crystal, space group, system, theory, result, measured
IrCuAl6, No. 187, at 6 GPa, DFT-PBE, lattice constant a 4.272 Å; lattice constant c 7.541 Å; density 5.820 g/cm³; mean distance to the nearest neighbour 2.467 Å; shortest distance from Ir to its first shell of neighbours 2.466 Å; longest distance from Ir to its first shell of neighbours 2.795 Å, -
zinc blende AlP, -, -, DFT-PBEsol, lattice constant a 5.469 Å; density 2.353 g/cm³; mean distance to the nearest neighbour 2.368 Å; shortest distance from Al to its first shell of neighbours 2.368 Å; longest distance from Al to its first shell of neighbours 2.368 Å, "a = 5.46 Å (cubic), density = 2.42 g/cm³ (zincblende, 298 K)"
Cs3Sb2I9, P-3m1, -, DFT-r2SCAN, lattice constant a 8.536 Å; lattice constant c 10.51 Å; density 4.470 g/cm³; mean distance to the nearest neighbour 3.241 Å; mean distance from Sb to its 6 nearest neighbours 3.025 Å, "a = 8.407, c = 10.399 Å (layered polymorph, 300 K, powder XRD)"
NbFeAs, F-43m, -, DFT-PBEsol, lattice constant a 5.633 Å; density 8.310 g/cm³; mean distance to the nearest neighbour 2.439 Å; mean distance from As to its 4 nearest neighbours 2.439 Å, -